| Compound | Space group | Case | Method | Remark | Result | experiment |
|---|---|---|---|---|---|---|
| KScO₂ | R3̄m | point defect Sc_K | HSE06 | - | trap level Et − Ev (2+/+) 4.24 eV; trap depth Ec − Et (2+/+) 1.12 eV; trap level Et − Ev (+/0) 4.79 eV; donor ionization energy (+/0) 0.58 eV; acceptor ionization energy (0/−) 5.32 eV; trap depth Ec − Et (0/−) 0.04 eV | - |
| K₄VS₄ | P4₂/nmc | - | r²SCAN+rVV10 shifted to the HSE06 gap | - | n(E ⊥ c) at 589 nm 2.03; refractive index along the c axis at 589 nm 2.11 | - |
| KErTe₂(0001) slab | R3̄m | a half-occupied layer of K termination above Te | r²SCAN+rVV10 | - | K surface-atom displacement along the outward normal, referenced to the slab center -0.38 Å | - |
| RuNiCu₄ | P4/mmm | - | SevenNet-l3i5 (machine-learned potential) | - | isotropic shear modulus μ (Hill approximation) 49.20 GPa; E_VRH 135.8 GPa; single-crystal elastic constant C11 257.5 GPa; single-crystal elastic constant C12 138.9 GPa; single-crystal elastic constant C13 173.9 GPa; single-crystal elastic constant C33 209.6 GPa | - |
| lithium hexahydridoplatinate(IV) | Fm3̄m | electron carriers | HSE06 + spin-orbit coupling | - | Seebeck coefficient (1e+18 cm⁻³ doping, 600 K) -561 μV/K; Seebeck coefficient (1e+19 cm⁻³ doping, 600 K) -364 μV/K; Seebeck coefficient (1e+20 cm⁻³ doping, 600 K) -178 μV/K; Seebeck coefficient (1e+21 cm⁻³ doping, 600 K) -51 μV/K | - |
| InGaSb₂(112) (P4̄m2) [zincblende (110)]/CdSe(110) (F4̄3m) interface, fit 2 | - | - | r²SCAN+rVV10 with HSE06 band edges | not checked against measurements | valence band offset Ev(InGaSb₂) − Ev(CdSe) 1.49 eV; conduction band offset Ec(InGaSb₂) − Ec(CdSe) 0.21 eV | - |
| V₅Al₂C₃(101̄1) slab | R3̄m | V termination above C, Al, V and V and, on the other side, Al termination above V, V, C, C and V | r²SCAN | - | surface energy averaged over both terminations 2.49 J/m²; average isotropic surface stress (positive = tensile) 2.0 N/m | - |
| SrZnMn(PO₄)₂ | P1̄ | evaluated at temperature T = 300 K | r²SCAN+U | - | lattice thermal conductivity along the a axis 2.4 W/m-K; LTC along the b-axis 2.1 W/m-K; c-axis phonon thermal conductivity kph 2.2 W/m-K | - |
| MgHgS₂ | P4̄m2 | - | r²SCAN | signs depend on the cell's orientation | piezo coefficient d15 -19.4 pC/N; piezo coefficient d31 -7.7 pC/N | - |
| TiRhCoSn(110) slab | F4̄3m | slab thickness = 6.5 Å | PBEsol | not the ground state | magnetic moment 0.0 Bohr magnetons per atom | - |
| SrCu2O2 | I41/amd | +1.5% biaxial strain in the (100) plane | r²SCAN | - | c lattice constant 9.990 Å; D_calc 5.506 g/cm³; average distance from each atom to its closest neighbor 1.976 Å; shortest O nearest-neighbour distance 1.844 Å; maximum first-shell bond length around oxygen 1.853 Å; lattice strain Δd/d0 of the (100) planes -1.452 % | unstrained SrCu2O2 (I41/amd): a = 5.469, c = 9.826 Å (powder), density = 5.51 g/cm³ (single crystal, direct density measurement) |
| Ba₂LaIrO₆ | C2/m | biaxially strained by +1% in the (001) plane, cell otherwise fixed | r²SCAN | - | calculated band gap 0.0 eV | - |
| LiSrInAs2 | C2/m | - | r²SCAN+rVV10 | - | energy above hull (E_hull) 81 meV per atom; E_coh 3.33 eV per atom; D_calc 4.61 g/cm³ | - |
| NaPd₂S₃ | P3̄m1 | - | r²SCAN | - | bulk modulus B0 35 GPa | - |
| calcium scandate | Cmcm | free holes | HSE06 + spin-orbit coupling | - | Seebeck coefficient (1e+18 cm⁻³ doping, 600 K) 721 μV/K; Seebeck coefficient (1e+19 cm⁻³ doping, 600 K) 523 μV/K; Seebeck coefficient (1e+20 cm⁻³ doping, 600 K) 326 μV/K; Seebeck coefficient (1e+21 cm⁻³ doping, 600 K) 144 μV/K | - |
| Sr₃Rh₇Zn₂ | R3̄m | - | r²SCAN | - | DOS at the Fermi level 0.75 per eV per atom | - |